In the gas phase, thulium (Tm) has an ionization energy of 597 kJ/mol as a free atom. Tables give the ionization energy of ytterbium (Yb) as 603 kJ/mol. Lutetium (Lu)'s ionization energy is 524 kJ/mol. What is the ionization energy of hafnium (Hf)? It is 659 kJ/mol. Tables give the ionization energy of tantalum (Ta) as 728 kJ/mol. The element tungsten (W) has an ionization energy of 759 kJ/mol. What is the ionization energy of rhenium (Re)? It is 756 kJ/mol. The measured ionization energy of osmium (Os) is 814 kJ/mol. The element iridium (Ir) has an ionization energy of 865 kJ/mol. The element platinum (Pt) has an ionization energy of 864 kJ/mol.